Simulation summary

compound  symmetry  system  measured  theory  remark  result
Au5BaY4  P4/mmm  -  -  DFT-r2SCAN  -  formation energy -0.87 eV/atom
Ca3In2P4  Pnnm  -  -  r2SCAN + SOC  -  valence spin splitting 0.00 meV; valence spin splitting coefficient α 0.00 eV Å; conduction spin splitting 0.00 meV; conduction spin splitting coefficient α 0.00 eV Å
STeW  P-3m1  +2.4% biaxial strain parallel to (0001), zero out-of-plane strain  -  rev-vdW-DF2  -  energy relative to the unstrained cell 14.73 meV/atom; mean in-plane stress, positive in tension 4.644 GPa
CaNpS3  Pnma  -  -  DFT-r2SCAN  -  other spins edge below the valence band top 0.18 eV; other spins edge above the conduction band bottom 0.84 eV
Al3Cu2Sr  Cmcm  -  -  DFT-r2SCAN  -  states at the Fermi level per eV per atom of its element (Sr 4d) 0.31; states at the Fermi level per eV per atom of its element (Cu 3d) 0.052; states at the Fermi level per eV per atom of its element (Al 3p) 0.19
GeNdTi  P4/nmm  -  -  DFT-r2SCAN  -  plasma frequency 2.92 eV; rms Fermi velocity 3.10 ×10⁵ m/s; resistivity times mean free path 20.2 ×10⁻¹⁶ Ω m²; lowest plasma frequency 2.36 eV; highest plasma frequency 3.16 eV; resistivity times mean free path along best axis 18.8 ×10⁻¹⁶ Ω m²
AuCo2Ta  P4/mmm  -  -  r2SCAN + SOC  -  orbital moments (spins along c, Co) 0.071 μB; orbital moments (spins along a, Co) 0.059 μB
CaCu2Sn  P4/mmm  at the lattice parameters of CaPd2Sn  -  DFT (LDA)  -  density of states within about 0.2 eV of the Fermi level 0.456 states/eV per atom; mean Fermi velocity 7.081 10⁵ m/s
Ba2Se4Si  P2_1/m  vanadium at the Si position, in the growth environment that most promotes this defect  -  r2SCAN+rVV10 with HSE06 band edges  -  formation energy with Fermi level at valence band top (charge +1) -1.25 eV; formation energy with Fermi level at valence band top (charge 0) -0.04 eV; formation energy with Fermi level at valence band top (charge -1) 1.66 eV; formation energy with Fermi level at valence band top (charge -2) 4.64 eV; formation energy with Fermi level at valence band top (charge -3) 8.46 eV
Cu4InY  F-43m  -  -  r2SCAN + SOC  The undoped crystal's own electrons and holes change the coefficient by 10 μV/K or more up to 10²⁰ per cm³ at 300 K, up to 10²¹ at 600 K and up to 10²¹ at 900 K, and the second set's often at heavier doping and lower temperature too. Those values hang on the overlap, and on giving electrons and holes the same relaxation time. r2SCAN can close a real gap. HSE06 gives these bands no gap  undoped Seebeck coefficient (300 K) 13 μV/K; undoped Seebeck coefficient (600 K) 9 μV/K; undoped Seebeck coefficient (900 K) 5 μV/K
chalcopyrite CdSb2Si  -  -  -  r2SCAN+rVV10 shifted to the HSE06 gap  -  calculated onset above band gap 0.22 eV; onset of direct absorption at 10 per μm 1.83 eV; direct absorption at 589 nm 36 per μm; efficiency of an ideal solar cell 0.5 μm thick by direct absorption 25.4 %
ZnN4H8Te  P21  -  volume 10.78 Å³/atom (293 K, diffraction)  r2SCAN+rVV10  -  volume 10.3 Å³/atom